When ordered Cd0.5Hg0.5Se0.5Te0.5 (P3m1) is calculated with PBEsol, the entropy at 298.15 K is 98.26 J/(mol K).

We ran a learned potential, harmonic, on a structure that the potential relaxed and DFT didn't on SnIrZr (Pnma) (element: Sn) and found that its ratio of the lowest phonon gap's upper edge to its lower (1 if there is no gap) by a learned potential is 1, its zero-point energy by a learned potential is 25.6 meV per atom, its vibrational entropy at 298 K by a learned potential is 114.0 J/(mol K), its mean frequency of Sn's vibrations by a learned potential is 156 cm⁻¹ and its root-mean-square displacement of Sn along one axis at 298 K by a learned potential is 0.078 Å.

We ran PBEsol on Al2BAs3 (P3m1) and found that its entropy at 298.15 K is 150.42 J/(mol K).

We ran a learned potential, harmonic, at constant volume, on a structure that the potential relaxed and DFT didn't on AlInO3 (R3m) and found that its harmonic heat capacity at 298 K by a learned potential is 88.0 J/(mol K).

When V2O9P2F2 (I4mm) is calculated with r²SCAN+U, harmonic, the ratio of the lowest phonon gap's upper edge to its lower (1 if there is no gap) by r2SCAN+U is 1.04, the zero-point energy by r2SCAN+U is 88.8 meV per atom, the vibrational entropy at 298 K by r2SCAN+U is 255 J/(mol K) and the harmonic heat capacity at 298 K by r2SCAN+U is 248 J/(mol K).

When Sc2FeRh4SiB2 (P4/mbm) is calculated with PBEsol, quasi-harmonic to first order, at constant pressure, with the electrons' part, if any, the heat capacity at constant pressure at 300 K by PBEsol is 217 J/(mol K).

When Hg2Ir (P4/mmm) is calculated with PET-OMAD-S (machine-learned potential), the entropy at 298.15 K is 138.00 J/(mol K).

When B2 CdSc is calculated with PET-OMAD-S (machine-learned potential), the mean linear thermal expansion coefficient at 300 K is 13.97 10⁻⁶/K, the mean Grüneisen parameter at 300 K is 1.549, the heat capacity at constant pressure at 300 K is 49.00 J/(mol K) and the entropy at 298.15 K is 79.50 J/(mol K).

When InAl2P2As (P3m1) is calculated with PET-OMAD-S (machine-learned potential), the entropy at 298.15 K is 166.38 J/(mol K).

When ordered Ba0.5Sr0.5Mg2Sb2 (C2/m) is calculated with PBEsol, the mean linear thermal expansion coefficient at 300 K is 13.75 10⁻⁶/K, the mean Grüneisen parameter at 300 K is 1.282, the heat capacity at constant pressure at 300 K is 121.00 J/(mol K) and the entropy at 298.15 K is 192.05 J/(mol K).

When NbTi3H8 (Pm-3m) is calculated with PET-OMAD-S (machine-learned potential), the mean linear thermal expansion coefficient at 300 K is 3.180 10⁻⁶/K, the mean Grüneisen parameter at 300 K is 0.625, the heat capacity at constant pressure at 300 K is 112.68 J/(mol K) and the entropy at 298.15 K is 124.3 J/(mol K).

We ran PET-OMAD-S (machine-learned potential) on BaGaSiH (P3m1) and found that its lowest optical phonon at the zone centre (negative if imaginary) is 112.6 cm⁻¹, its mean linear thermal expansion coefficient at 300 K is 16.15 10⁻⁶/K, its thermal expansion coefficient across the c axis at 300 K is 7.513 10⁻⁶/K, its thermal expansion coefficient along the c axis at 300 K is 33.43 10⁻⁶/K, its mean Grüneisen parameter at 300 K is 1.435 and its heat capacity at constant pressure at 300 K is 77.60 J/(mol K).

We ran PBEsol on MgAgAs-type SnAuLu and found that its lowest optical phonon at the zone centre (negative if imaginary) is 132.1 cm⁻¹, its mean linear thermal expansion coefficient at 300 K is 10.34 10⁻⁶/K, its mean Grüneisen parameter at 300 K is 1.739, its heat capacity at constant pressure at 300 K is 74.25 J/(mol K) and its entropy at 298.15 K is 126.51 J/(mol K).

As measured, Hg3S2Cl2 (I213) has a volume of 25.60 Å³/atom (diffraction). We ran PET-MAD, anharmonic (SCPH), at 300 K, on a structure that the potential relaxed and DFT didn't on corderoite (Hg3S2Cl2) (temperature: 300) and found that its volume at 300 K by SCPH in a learned potential is 27.09 Å³ per atom and its vibrational entropy at 300 K by SCPH in a learned potential is 304.5 J/(mol K).

We ran PBEsol on ordered Mg0.5Zn0.5Se (P3m1) and found that its heat capacity at constant pressure at 300 K is 46.74 J/(mol K), its entropy at 298.15 K is 70.54 J/(mol K) and its long-wavelength refractive index (mean over directions) is 2.445.

As measured, ZnS (F-43m) at ambient pressure has a linear thermal expansion coefficient of 6.71 10⁻⁶/K (300 K, handbook value). As measured, ZnS (sphalerite, F-43m) at ambient pressure has a heat capacity of 11 cal/(mol K) (298 K) and a standard entropy of 57.71 J/(mol K). As measured, ZnS (zincblende, F-43m) at ambient pressure has a Grüneisen parameter of -0.14 (low-temperature limit, from thermal expansion). When zinc-blende ZnS (F-43m) (pressure: 7.5 GPa) is calculated with PET-OMAD-S (machine-learned potential), the mean linear thermal expansion coefficient at 300 K is 2.588 10⁻⁶/K, the mean Grüneisen parameter at 300 K is 0.413, the heat capacity at constant pressure at 300 K is 43.90 J/(mol K) and the entropy at 298.15 K is 56.76 J/(mol K).

As measured, Ge (Fd-3m) has a heat capacity of 23.4 J/(mol K) (293 K, listed as c_v) and a standard entropy of 31 J/(mol K) (298 K). We ran PBE on diamond-cubic Ge (Fd-3m) and found that its heat capacity at constant pressure at 300 K is 23.39 J/(mol K) and its entropy at 298.15 K is 33.27 J/(mol K).

When Hf2YB6 (R-3m) is calculated with PET-OMAD-S (machine-learned potential), the mean linear thermal expansion coefficient at 300 K is 6.144 10⁻⁶/K, the mean Grüneisen parameter at 300 K is 1.408, the heat capacity at constant pressure at 300 K is 153.99 J/(mol K) and the entropy at 298.15 K is 134.01 J/(mol K).

When CoMoB4 (P-6m2) is calculated with a learned potential, quasi-harmonic to first order, at constant pressure, on a structure that the potential relaxed and DFT didn't, the heat capacity at constant pressure at 300 K by a learned potential is 99.0 J/(mol K).

We ran r²SCAN, harmonic on half-Heusler PtLuSb (F-43m) and found that its ratio of the lowest phonon gap's upper edge to its lower (1 if there is no gap) by r2SCAN is 1, its top of the phonon spectrum by r2SCAN is 175 cm⁻¹, its lowest optical phonon at Γ (negative if imaginary) by r2SCAN is 135 cm⁻¹, its harmonic heat capacity at 298 K by r2SCAN is 72.6 J/(mol K), its mean frequency of Sb's vibrations by r2SCAN is 138 cm⁻¹ and its root-mean-square displacement of Sb along one axis at 298 K by r2SCAN is 0.067 Å.

We ran PET-OMAD, anharmonic (SCPH), at 300 K (on a structure that the potential relaxed and DFT didn't) on RbAsTe2 (R-3m) (temperature: 300) and found that its volume at 300 K by SCPH in a learned potential is 33.69 Å³ per atom and its vibrational entropy at 300 K by SCPH in a learned potential is 196.4 J/(mol K).

When Nb4BAs3 (R3m) is calculated with PET-MAD, harmonic, at constant volume, on a structure that the potential relaxed and DFT didn't, the harmonic heat capacity at 298 K by a learned potential is 175.2 J/(mol K).

In experiments on AgCl (Fm-3m), the linear thermal expansion coefficient is 30 10⁻⁶/K (cubic), the Grüneisen parameter is 2.12 (derived from expansion, compressibility and heat capacity), the heat capacity is 50.8 J/(mol K) (298.15 K, evaluated compilation) and the standard entropy is 96 J/(mol K) (cubic, 298 K). We ran LDA on rock-salt AgCl (Fm-3m) and found that its mean linear thermal expansion coefficient at 300 K is 20.49 10⁻⁶/K, its mean Grüneisen parameter at 300 K is 2.061, its heat capacity at constant pressure at 300 K is 50.30 J/(mol K) and its entropy at 298.15 K is 90.60 J/(mol K).

We ran a learned potential, quasi-harmonic to first order, at constant pressure, on a structure that the potential relaxed and DFT didn't on CoNi3O4 (R-3m) and found that its heat capacity at constant pressure at 300 K by a learned potential is 165.6 J/(mol K).